With r2SCAN, harmonic, at constant volume, we obtain for Ni3ZnSi2 (P6/mmm) (element: Zn) a r2SCAN harmonic phonon heat capacity at 298 K of 133.2 J/(mol K).

Calculations on Nb2PtZr (No. 131) with PBEsol+DMFT yield a Sommerfeld coefficient of 6.456 mJ/(mol K²).

Calculations on KSbZn (No. 194) with r2SCAN+rVV10 yield a phonon contribution to the entropy (T = 50 K) of 21.0 J/(mol K), a phonon contribution to the entropy (T = 100 K) of 54.0 J/(mol K), a phonon contribution to the entropy (T = 200 K) of 99.0 J/(mol K), a phonon contribution to the entropy (T = 298 K) of 127.5 J/(mol K), a phonon contribution to the entropy (T = 600 K) of 179.1 J/(mol K) and a phonon contribution to the entropy (T = 1000 K) of 216.9 J/(mol K).

Calculations on CaGe2NiZn (No. 119) with r²SCAN yield a convex hull distance ΔE_hull of 18 meV per atom, an atomization energy per atom of 3.65 eV/atom, a DOS at the Fermi level of 0.40 per eV per atom, a γ_band of 4.70 mJ/(mol K²) and a ρ of 5.93 g/cm³.

With PBEsol+DMFT, we obtain for SrCuSe2 (Cmcm) (+2.4% biaxial strain in the (001) plane, other dimensions held) a Sommerfeld coefficient of 1.312 mJ/(mol K²).

With PBEsol+DMFT, we obtain for LiNiSc2 (No. 123) a Sommerfeld coefficient of 9.036 mJ/(mol K²).

With r2SCAN+rVV10, we obtain for rock-salt lead monotelluride (PbTe) (No. 225) a phonon contribution to the entropy (T = 50 K) of 28.2 J/(mol K), a phonon contribution to the entropy (T = 100 K) of 57.0 J/(mol K), a phonon contribution to the entropy (T = 200 K) of 90.0 J/(mol K), a phonon contribution to the entropy (T = 298 K) of 109.6 J/(mol K), a phonon contribution to the entropy (T = 600 K) of 144.2 J/(mol K) and a phonon contribution to the entropy (T = 1000 K) of 169.8 J/(mol K). When it is measured, the standard entropy is 110 J/(mol K) (298.15 K, evaluated compilation).

Calculations on Cr2PPt8 (No. 123) with r²SCAN yield a convex hull distance ΔE_hull of 0.0 meV per atom, an atomization energy per atom of 5.47 eV/atom, a DOS at the Fermi level of 0.90 per eV per atom, a γ_band of 23.4 mJ/(mol K²), a ρ of 17.1 g/cm³ and an energy of formation including the spin-orbit interaction of -0.369 eV/atom.